{"compound": "trigonal CoCs2FS2", "space_group": "P-3m1, trigonal", "method": "PBEsol", "remark": "without LO-TO splitting", "highest-frequency Γ mode without LO–TO splitting [1/cm]": 336}
{"compound": "cubic BCLa2Rh6", "space_group": "Fm-3m, cubic", "system": "on the lattice of Sm2Rh6BC", "method": "MACE-MPA-0 (machine-learned potential)", "remark": "without LO-TO splitting", "highest-frequency Γ mode without LO–TO splitting [1/cm]": 526}
{"compound": "tetragonal Br2ClIn2Rb", "space_group": "I4/mmm, tetragonal", "method": "PBEsol", "remark": "without LO-TO splitting", "highest-frequency Γ mode without LO–TO splitting [1/cm]": 122}
{"compound": "orthorhombic Au2GeTe3", "space_group": "Cmc2_1, orthorhombic", "method": "r2SCAN+D3(BJ)", "remark": "doubtful: the cells may differ in a second way, such as a distortion that only some of them made, so their differences needn't come from the stated change; without LO-TO splitting", "highest-frequency Γ mode without LO–TO splitting [1/cm]": 219}
{"compound": "TiVMo2O6", "space_group": "R3", "system": "+3.6% biaxial strain in the (0001) plane", "method": "r²SCAN", "remark": "doubtful: the cells may be in different spin or electronic states, so their differences needn't come from the stated change; without LO-TO splitting", "highest-frequency Γ mode without LO–TO splitting [1/cm]": 574}
{"compound": "tetragonal B2FeO4", "space_group": "I-4, tetragonal", "method": "HSE06", "remark": "without LO-TO splitting", "highest-frequency Γ mode without LO–TO splitting [1/cm]": 996}
{"compound": "CuTiO3", "space_group": "C2/m", "method": "r2SCAN+U", "remark": "without LO-TO splitting", "highest-frequency Γ mode without LO–TO splitting [1/cm]": 741}
{"compound": "tetragonal NiRh5", "space_group": "P4/mmm, tetragonal", "system": "+2% uniaxial strain along [001]", "method": "r²SCAN", "remark": "without LO-TO splitting", "highest-frequency Γ mode without LO–TO splitting [1/cm]": 244}
{"compound": "tetragonal Al7CdSr2", "space_group": "P-4m2, tetragonal", "method": "PBEsol", "remark": "without LO-TO splitting", "highest-frequency Γ mode without LO–TO splitting [1/cm]": 372}
{"compound": "triclinic CaGaInS2Te2", "space_group": "P1, triclinic", "method": "PET-MAD-S 1.6 (machine-learned potential)", "remark": "without LO-TO splitting", "highest-frequency Γ mode without LO–TO splitting [1/cm]": 343}
{"compound": "trigonal K3LuO8Ta2", "space_group": "P-3m1, trigonal", "system": "on the lattice of K3LuV2O8", "method": "PBEsol", "remark": "without LO-TO splitting", "highest-frequency Γ mode without LO–TO splitting [1/cm]": 938}
{"compound": "cubic zinc(II) sulfide", "measured": "highest zone-centre phonon 277 cm⁻¹ (Raman scattering at room temperature)", "method": "AM05", "remark": "without LO-TO splitting", "highest-frequency Γ mode without LO–TO splitting [1/cm]": 273}